{"formula": "lanthanum copper oxyselenide", "sg": "P4/nmm", "lab value": "band gap 2.8 eV (powder, diffuse reflectance absorption edge)", "xc": "DFT-LDA", "calculated energy gap [eV]": 1.4}